Simulation summary

Compound & Space group & System & Method & Remark & Result & experiment \\
\hline
K2In3GaBr6 & C2/m & - & HSE06 & - & calculated minimum direct band gap 2.65 eV; calculated E$_{g}$ (with SOC) 2.60 eV & - \\
HfO2 & Pmn21 & - & HISS+SOC & doubtful: the k-points may have missed a band edge, or a crossing of bands & calculated smallest valence-to-conduction band gap at the same k-point 6.534 eV & HfO2 (monoclinic, P21/c): smallest direct gap = 5.61 eV (powder, 300 K, diffuse reflectance) \\
rhombohedral Sr$_{7}$ZrSi$_{6}$O$_{21}$ & R$\bar{3}$, No. 148 & - & r2SCAN & - & V$_{zz}$(Zr) 3.28 ×10²¹ V/m²; η of the EFG at Zr 0.00; Zr quadrupolar coupling constant C$_{Q}$ (absolute value) 14.0 MHz; highest nuclear quadrupole resonance frequency of zirconium 4.19 MHz; V$_{zz}$(Si) 3.96 ×10²¹ V/m²; η of the EFG at Si 0.87 & - \\
monoclinic HgMgZn$_{2}$SeTe$_{3}$ & Pm, No. 6 & - & r²SCAN+D4+SOC & - & mean atomic volume 29.4 A^3/atom & - \\
Pna21 ZnCl2(010) on Fm-3m PbS(110) & - & - & r²SCAN+rVV10 with HSE06 band edges & - & valence-band offset (ZnCl$_{2}$ minus PbS) -2.59 eV & - \\
1T-TiS$_{2}$ & - & +2% uniaxial strain along [11-20] & LDA & - & lowest Γ-point phonon frequency excluding acoustic modes (imaginary reported as negative) 184.7 1/cm & - \\
La4InAl & C2/m & - & r2SCAN & - & mean atomic volume 31.1 A^3/atom & - \\
monoclinic FePSe & P2$_{1}$/c, No. 14 & - & LDA & doubtful: the cells may differ in a second way, such as a distortion that only some of them made, so their differences needn't come from the stated change & calculated electronic gap between occupied and empty levels 0.150 eV & - \\